DFT results

| Formula | Symmetry | System | Theory | Result | observed |
|---|---|---|---|---|---|
| Ag3Sc2La3 | Immm | - | r2SCAN | E_above_hull 47 meV atom⁻¹; atomisation energy per atom 3.72 eV/atom; total DOS at the Fermi energy 0.89 per eV per atom; unrenormalized Sommerfeld coefficient γ_0 16.72 mJ/(mol K²); mass density 6.39 g/cc | - |
| Ba2Ni2Au | Immm | - | r2SCAN | E_above_hull 181 meV atom⁻¹; atomisation energy per atom 3.52 eV/atom; total DOS at the Fermi energy 0.63 per eV per atom; unrenormalized Sommerfeld coefficient γ_0 7.40 mJ/(mol K²); mass density 8.00 g/cc; energy of formation including the spin-orbit interaction -0.165 eV/atom | - |
| MoCo2Ni | I-4m2 | (100) surface, 3.5 Å film | PBEsol+DMFT | Sommerfeld coefficient γ 39.400 mJ/(mol K²) | - |
| Y2LaK3Te6 | C2/m | - | PET-OMAD-S (machine-learned potential) | orientation-averaged linear thermal expansion coefficient α_L(300 K) 19.86 ppm/K; Grüneisen parameter at room temperature 1.426; heat capacity C_p at room temperature 300.7 J/(mol K); third-law entropy at 298.15 K 553.4 J/(mol K) | - |
| Al2Au4Ca | I4/mmm | - | r2SCAN | E_above_hull 29 meV atom⁻¹; atomisation energy per atom 3.87 eV/atom; total DOS at the Fermi energy 0.28 per eV per atom; unrenormalized Sommerfeld coefficient γ_0 4.62 mJ/(mol K²); mass density 11.47 g/cc; energy of formation including the spin-orbit interaction -0.609 eV/atom | - |
| NbTaTi2C4 | P2/m | - | r2SCAN | E_above_hull 9 meV atom⁻¹; atomisation energy per atom 7.64 eV/atom; total DOS at the Fermi energy 0.30 per eV per atom; unrenormalized Sommerfeld coefficient γ_0 5.60 mJ/(mol K²); mass density 8.12 g/cc; energy of formation including the spin-orbit interaction -0.866 eV/atom | - |
| GaCr2C | P63/mmc | - | r2SCAN | C_V,m at 50 K 12.8 J/(mol K); C_V,m at 100 K 38.8 J/(mol K); C_V,m at 200 K 66.8 J/(mol K); C_V,m at 298 K 80.0 J/(mol K); C_V,m at 600 K 93.6 J/(mol K); C_V,m at 1000 K 97.2 J/(mol K) | - |
| Cr4V2C3N3 | P3m1 | - | PBEsol+DMFT | Sommerfeld coefficient γ 12.84 mJ/(mol K²) | - |
| Zn-alloyed NiIn (Zn site fraction 1/12 on the Ni sublattice) | - | - | r2SCAN | volumetric change from elements to compound -7.00 %; enthalpy of formation -0.212 eV/atom; E(compound) − E(competing phases) 0.013 eV/atom | - |
| rhombohedral Bi2Te3 | R-3m | - | r2SCAN+rVV10 | S_vib at 50 K 55.5 J/(mol K); S_vib at 100 K 122.5 J/(mol K); S_vib at 200 K 203.0 J/(mol K); S_vib at 298 K 251.5 J/(mol K); S_vib at 600 K 338.0 J/(mol K); S_vib at 1000 K 401.5 J/(mol K) | standard entropy = 254.2 J/(mol K) (polycrystal, 298 K, EMF of concentration cells) |
| PdRu3Ti4 | Pmmm | - | r2SCAN | E_above_hull 54 meV atom⁻¹; atomisation energy per atom 5.93 eV/atom; total DOS at the Fermi energy 0.77 per eV per atom; unrenormalized Sommerfeld coefficient γ_0 14.56 mJ/(mol K²); mass density 8.49 g/cc | - |
| wurtzite AlN | P63mc | - | first-order quasi-harmonic phonons in HSE06 (with r2SCAN's k-mesh correction) | Reuss bulk modulus B_R at room temperature (HSE06) 206.3 GPa; HSE06 average coefficient of linear thermal expansion between 300 and 1000 K 4.7 ppm/K; α_L (directional avg., 300 K, HSE06) 2.9 ppm/K; thermodynamic Grüneisen parameter at room temperature calculated with the HSE06 hybrid functional 0.76; constant-pressure heat capacity C_p at room temperature (HSE06) 30.0 J/(mol K); HSE06 thermal pressure coefficient at room temperature 1.81 MPa/K | bulk modulus = 201 GPa, linear thermal expansion coefficient = 4.4 10⁻⁶/K (wurtzite, ceramic, 298 to 673 K), heat capacity = 30.4 J/(mol K) |
| Zn6FeMn | P4/mmm | - | r2SCAN | E_above_hull 4 meV atom⁻¹; atomisation energy per atom 2.15 eV/atom; total DOS at the Fermi energy 0.35 per eV per atom; unrenormalized Sommerfeld coefficient γ_0 6.64 mJ/(mol K²); mass density 7.77 g/cc | - |
| Gd2Ge2O7 | P41212 | - | r2SCAN | C_V,m at 50 K 37 J/(mol K); C_V,m at 100 K 97 J/(mol K); C_V,m at 200 K 169 J/(mol K); C_V,m at 298 K 208 J/(mol K); C_V,m at 600 K 252 J/(mol K); C_V,m at 1000 K 266 J/(mol K) | - |
| Fe6GaGe | P-6m2 | - | PBEsol+DMFT | Sommerfeld coefficient γ 220.24 mJ/(mol K²) | - |
| NiPt2Ge | I4/mcm | - | r2SCAN | E_above_hull 54 meV atom⁻¹; atomisation energy per atom 5.25 eV/atom; total DOS at the Fermi energy 0.20 per eV per atom; unrenormalized Sommerfeld coefficient γ_0 1.92 mJ/(mol K²); mass density 15.51 g/cc; energy of formation including the spin-orbit interaction -0.256 eV/atom | - |
| Pd3Ca2Ge | R-3m | - | r2SCAN | S_vib at 50 K 25.2 J/(mol K); S_vib at 100 K 81.6 J/(mol K); S_vib at 200 K 168.0 J/(mol K); S_vib at 298 K 224.4 J/(mol K); S_vib at 600 K 326.4 J/(mol K); S_vib at 1000 K 402.6 J/(mol K) | - |
| modified-fluorite RuO2 | - | - | r2SCAN, harmonic | r2SCAN phonon entropy S_ph(298 K) 41.1 J/(mol K); ω_max(Γ) (r2SCAN, no LO-TO splitting) 620 cm-1; frequency of the leading phonon instability in r²SCAN (negative, 0 if no mode is unstable) 0 cm-1; minimum optical phonon frequency at q = 0 (r2SCAN, imaginary given as negative) 212 cm-1; first moment of the normalized r2SCAN phonon density of states 424 cm-1; zero-point energy E_ZP from r2SCAN phonons 78.9 meV atom⁻¹ | RuO2 (rutile, P42/mnm): highest zone-centre phonon = 716 cm⁻¹ (single crystal, B2g, highest of Raman-active modes only, Raman scattering) |
| Na2AgF4 | P21/c | - | r2SCAN | C_V,m at 50 K 34.3 J/(mol K); C_V,m at 100 K 86.1 J/(mol K); C_V,m at 200 K 137.9 J/(mol K); C_V,m at 298 K 156.1 J/(mol K); C_V,m at 600 K 169.4 J/(mol K); C_V,m at 1000 K 172.9 J/(mol K) | - |
| Mg3HgTe4 | P-43m | - | r2SCAN+rVV10, harmonic | band-edge frequency ratio f_upper/f_lower of the first phononic bandgap calculated with r2SCAN (1 if no gap exists) 1.73; zero-point energy E_ZP from r2SCAN phonons 26.3 meV atom⁻¹; r2SCAN phonon entropy S_ph(298 K) 335.2 J/(mol K) | - |
| Nb5Cr3Se20 | P1 | - | r2SCAN+rVV10 | E_above_hull 12 meV atom⁻¹; atomisation energy per atom 4.33 eV/atom; total DOS at the Fermi energy 0.16 per eV per atom; unrenormalized Sommerfeld coefficient γ_0 10.4 mJ/(mol K²); mass density 5.94 g/cc | - |
| Ba2GeSi3 | Fmmm | - | r2SCAN | E_above_hull 81 meV atom⁻¹; atomisation energy per atom 4.08 eV/atom; total DOS at the Fermi energy 0.51 per eV per atom; unrenormalized Sommerfeld coefficient γ_0 7.20 mJ/(mol K²); mass density 4.54 g/cc | - |
| Mg6LaCa5 | Immm | - | r2SCAN | E_above_hull 18 meV atom⁻¹; atomisation energy per atom 2.14 eV/atom; total DOS at the Fermi energy 0.84 per eV per atom; unrenormalized Sommerfeld coefficient γ_0 23.8 mJ/(mol K²); mass density 2.13 g/cc | - |
| RuNb4Ti4 | Fmmm | - | r2SCAN | E_above_hull 51 meV atom⁻¹; atomisation energy per atom 5.78 eV/atom; total DOS at the Fermi energy 1.22 per eV per atom; unrenormalized Sommerfeld coefficient γ_0 25.92 mJ/(mol K²); mass density 7.25 g/cc | - |
| AuFeLa2C | P4/mmm | - | r2SCAN | E_above_hull 55 meV atom⁻¹; atomisation energy per atom 5.14 eV/atom; total DOS at the Fermi energy 0.56 per eV per atom; unrenormalized Sommerfeld coefficient γ_0 6.55 mJ/(mol K²); mass density 8.31 g/cc; energy of formation including the spin-orbit interaction -0.432 eV/atom | - |
| RhNi5Se12 | C2/m | - | r2SCAN+rVV10 | E_above_hull 15 meV atom⁻¹; atomisation energy per atom 3.85 eV/atom; total DOS at the Fermi energy 0.21 per eV per atom; unrenormalized Sommerfeld coefficient γ_0 9.0 mJ/(mol K²); mass density 6.56 g/cc | - |
| Mo4Y2O15 | P21/c | - | r2SCAN | C_V,m at 50 K 84 J/(mol K); C_V,m at 100 K 193 J/(mol K); C_V,m at 200 K 323 J/(mol K); C_V,m at 298 K 388 J/(mol K); C_V,m at 600 K 475 J/(mol K); C_V,m at 1000 K 504 J/(mol K) | - |
| SnTi2S4 | C2/m | - | r2SCAN | E_above_hull 64 meV atom⁻¹; atomisation energy per atom 4.74 eV/atom; total DOS at the Fermi energy 0.45 per eV per atom; unrenormalized Sommerfeld coefficient γ_0 7.49 mJ/(mol K²); mass density 3.84 g/cc; energy of formation including the spin-orbit interaction -1.244 eV/atom | - |
| La5RhSb2 | Pnma | - | r2SCAN+rVV10 | E_above_hull 0.0 meV atom⁻¹; atomisation energy per atom 5.11 eV/atom; total DOS at the Fermi energy 0.79 per eV per atom; unrenormalized Sommerfeld coefficient γ_0 14.96 mJ/(mol K²); mass density 7.00 g/cc; energy of formation including the spin-orbit interaction -1.040 eV/atom | - |
| CoZrGe | P4/nmm | - | PBEsol+DMFT | Sommerfeld coefficient γ 8.592 mJ/(mol K²) | - |
| SnY6P2Se3 | C2/m | - | r2SCAN | E_above_hull 30 meV atom⁻¹; atomisation energy per atom 5.36 eV/atom; total DOS at the Fermi energy 0.32 per eV per atom; unrenormalized Sommerfeld coefficient γ_0 9.0 mJ/(mol K²); mass density 5.31 g/cc; energy of formation including the spin-orbit interaction -1.828 eV/atom | - |
| MnTlNa2I6 | R3 | - | r2SCAN+U+rVV10 | E_above_hull 79 meV atom⁻¹; total DOS at the Fermi energy 0.12 per eV per atom; unrenormalized Sommerfeld coefficient γ_0 2.8 mJ/(mol K²); mass density 4.84 g/cc; energy of formation including the spin-orbit interaction -0.895 eV/atom | - |